Sc2FeS4 (Fd-3m, Z = 8, diffraction) | measured | unit cell volume 1166 Å³
CsBSi2O6 (kirchhoffite, I41/acd, 160 atoms per cell) | measured | unit cell volume 2186 Å³
H8C2SNCl (P21/c, Z = 4, 173 K, diffraction) | measured | unit cell volume 560.6 Å³
YMn6Sn6 (hexagonal, kagome layers, P6/mmm, Z = 1, diffraction) | measured | unit cell volume 239.4 Å³
MgFe2O4 (partly inverse spinel, Fd-3m, 56 atoms per cell, inversion parameter 0.45) | measured | unit cell volume 590.4 Å³
LiZnP3O9 (P212121, 56 atoms per cell, 296 K, diffraction) | measured | unit cell volume 612.8 Å³
CHO (P21/c, Z = 16, 180 K, diffraction) | measured | unit cell volume 469.3 Å³
LaPdIn (hexagonal ZrNiAl-type, P-62m, Z = 3, 300 K, powder XRD) | measured | unit cell volume 214.9 Å³
NaLiB2H10N2 (P-1, Z = 2, 296 K, diffraction) | measured | unit cell volume 290 Å³
LiH4SeNO4 (Pna21, 44 atoms per cell, diffraction) | measured | unit cell volume 468.4 Å³
LaGaO3 (trigonal, R-3c, hexagonal axes, 30 atoms per cell) | measured | unit cell volume 357.5 Å³
PdCoO2 (3R delafossite, R-3m, hexagonal axes, 12 atoms per cell, 300 K) | measured | unit cell volume 123 Å³